With r2SCAN+U, we obtain for MgNiAu2O6 [#15] a heat of formation of -0.85 eV/atom.

Calculations on BaTa2O6 [#55] with r²SCAN yield a calculated smallest direct gap of 4.08 eV and a bandgap calculated with spin–orbit coupling (SOC) of 3.45 eV. Measurements on BaTa2O6 (orthorhombic) find a band gap of 4.1 eV. Measurements on BaTa2O6 (tetragonal, P4/mbm) find a band gap of 3.8 eV.

Calculations on Pd7In [#225] with r²SCAN yield a compression modulus of 174 GPa.

Calculations on kappa-phase Hf9Mo4P with r²SCAN yield a ρ of 12.17 g/cm³, an energy above the convex hull of competing phases of -8 meV atom⁻¹, a cohesive energy of the solid of 6.31 eV/atom and a total DOS at the Fermi energy of 0.57 per eV per atom.

With GGA-PBEsol, we obtain for KMgCuS2 [#13] (under an applied pressure of 4.5 GPa) a calculated band gap Eg of 1.84 eV.

With r²SCAN, we obtain for Sc6SbAs3S2 [#12] a ρλ along the worst axis of 22.2 ×10⁻¹⁶ Ω m².

With r²SCAN, we obtain for La2Fe3Ni [R-3m] a Fermi-level DOS projected onto La 5d orbitals (per eV per La atom) of 0.73, a Fermi-level DOS projected onto La 4f orbitals (per eV per La atom) of 0.12, a Fermi-level DOS projected onto Ni 3d orbitals (per eV per Ni atom) of 0.71 and a Fermi-level DOS projected onto Fe 3d orbitals (per eV per Fe atom) of 1.14.

With r²SCAN, we obtain for NiAuSe2 [#166] a Fermi-level DOS projected onto Ni 3d orbitals (per eV per Ni atom) of 0.28, a Fermi-level DOS projected onto Au 5d orbitals (per eV per Au atom) of 0.070 and a Fermi-level DOS projected onto Se 4p orbitals (per eV per Se atom) of 0.35.

Calculations on ScGaO3 [#185] with r²SCAN yield a Ps of 8.4 μC/cm², a switching energy barrier ΔE (upper limit) of 2.6 meV atom⁻¹, a polar well depth ΔE per atom (upper bound) of 2.6 meV atom⁻¹, an upper bound on the ideal switching field of 7.0 MV/cm and an energy of the nonpolar reference structure relative to the polar phase of 2.6 meV atom⁻¹.

With r²SCAN, we obtain for Mo4Al3 [I4/mmm] an unscreened free-carrier plasma energy ħω_p of 3.39 eV, a lowest unscreened intraband plasma energy over electric-field directions of 2.03 eV, a lowest volume plasmon energy Ep of 21.81 eV, a solar absorptance at zero transmittance of 47 %, a visible transmittance T_vis at a film thickness of 10 nm of 17 % and a bandwidth of hyperbolic dispersion of 0.10 eV.

With r2SCAN+rVV10, we obtain for a-C65Si35 (2.462 g/cm3) (remark: a learned potential made the glass; this method failed its lab check; its conductivities tend to be low) an Allen–Feldman thermal conductivity κAF at T = 600 K of 1.22 W/(m·K).

With r2SCAN+rVV10, we obtain for amorphous 53.6La2O3-40HfO2-6.4Ta2O5 (mol%) (remark: a learned potential made the glass; this method failed its lab check; its conductivities tend to be low) a κ at 300 K in the Allen-Feldman model of 0.750 W/(m·K) and a thermal diffusivity κ/(ρc) at 300 K of 0.337 mm²/s.

Calculations on interstitial oxygen (O_i) in fergusonite LuNbO4 (at the allowed chemical potentials that minimize its formation energy) with r2SCAN with HSE06 band edges yield a formation energy at the VBM for charge state +2 of 1.34 eV, a formation energy at the VBM for charge state +1 of 1.83 eV, a formation energy at the VBM for charge state 0 of 2.73 eV, a formation energy at the VBM for charge state -1 of 5.41 eV and a formation energy at the VBM for charge state -2 of 8.15 eV.

With r²SCAN, we obtain for Na2SnTeO6 [#163] an effective mass of electrons of 0.44 mₑ.

With HSE, we obtain for sulvanite-type Cu3VTe4 [#215] a calculated band gap Eg of 1.10 eV.

Calculations on C54 TiGe2 with GGA-PBEsol yield a cell volume per atom of 15.5 A^3/atom. Experimentally, TiGe2 (Fddd) has a volume of 15.97 Å³/atom (diffraction).

With HSE, we obtain for a strontium dopant on a lanthanum site (Sr_La) in hexagonal La2O3 [#164] (remark: shallow levels aren't counted) a lowest stable charge state q_min of -1 e.

With r²SCAN, we obtain for Sc2Cu2Ga [P4/mbm] an interband ε2 at 0.5 eV of 44, an interband ε2 at 0.75 eV of 35, an interband ε2 at 1 eV of 31, an interband ε2 at 1.25 eV of 25, an interband ε2 at 1.5 eV of 17 and an interband ε2 at 2 eV of 17.

With r2SCAN+U, we obtain for Ni5O4(SO4) [#166] a calculated band gap Eg of 1.72 eV.

With HLE17, we obtain for Ti2TaSn [#131] (-1% equibiaxial strain in (001)) a DOS near EF (about ±0.2 eV) of 1.803 states/eV per atom.

With HISS, we obtain for ZnWO4 [#14] (remark: doubtful: the cells may differ in a second way, such as a distortion that only some of them made, so their differences needn't come from the stated change) a calculated band gap Eg of 2.74 eV.

Calculations on Ba2NiCu3Si2 [#156] with r²SCAN yield an unscreened free-carrier plasma energy ħω_p of 4.13 eV, a lowest unscreened intraband plasma energy over electric-field directions of 2.16 eV, a lowest volume plasmon energy Ep of 10.99 eV, a plasmonic quality factor −ε1/ε2 at 633 nm of 0.43, a solar absorptance at zero transmittance of 45 % and a visible transmittance T_vis at a film thickness of 10 nm of 45 %.

Calculations on Li5AlS4 [#11] with r²SCAN yield an ε_inf of 3.98, an ionic dielectric constant of 8.07, a refractive index (RI) of 1.99, a double refraction of 0.045, a below-gap reflectance of 0.110 and an electronic part of the polarisability (αel) of 19.8 Å³ per formula unit.

Calculations on CrCoPt2 [#123] with r²SCAN yield an ω_max of 285 cm⁻¹, a DOS-weighted average phonon frequency ωav of 162 cm⁻¹, a TD derived from the average phonon frequency of 312 K, a maximum phonon gap of 21 cm⁻¹, a ZPE of 30.2 meV atom⁻¹ and a specific isochoric heat capacity cv at T = 298 K of 0.188 kJ/(kg K).

With r2SCAN shifted to the HSE06 gap, we obtain for AgHfO(AsO4) [#15] a long-wavelength refractive index of 1.88, an ε_inf of 3.55, a refractive index n (λ = 589 nm) of 1.92, a birefringence in the long-wavelength limit of 0.096, an optical anisotropy Δn (589 nm) of 0.105 and an Abbe number of 39.

Calculations on Ca3Ag8Zn [#160] with r²SCAN yield an average atomic basin volume of calcium from Bader analysis of 14.9 Å3, an average atomic basin volume of silver from Bader analysis of 23.1 Å3 and an average atomic basin volume of zinc from Bader analysis of 22.2 Å3.

With r²SCAN, we obtain for Sc3Si2 [#127] a shear modulus μ of 68 GPa and a Young's modulus of 165 GPa.

Calculations on ordered MoS1.5Se0.5 [#6] with rVV10 (remark: without LO-TO splitting) yield a highest-frequency Γ mode without LO–TO splitting of 427 cm⁻¹.

With GGA-PBEsol, we obtain for TiTaCo4Ni2 [#25] a lowest optical phonon frequency at Γ (imaginary shown as negative) of 144.5 cm⁻¹.

Calculations on LiSr2B5O10 [#11] with HSE yield a calculated smallest direct gap of 7.21 eV and a bandgap calculated with spin–orbit coupling (SOC) of 7.02 eV.

With r²SCAN, we obtain for CaIn6Sn5 [#71] a reflectance at 450 nm of 84 %, a reflectance at 550 nm of 84 %, a reflectance at 633 nm of 82 % and a reflectance at 650 nm of 82 %.

With PET-OMat-S (machine-learned potential), we obtain for Co2AgSn4 [#166] (remark: without LO-TO splitting) a highest-frequency Γ mode without LO–TO splitting of 196 cm⁻¹.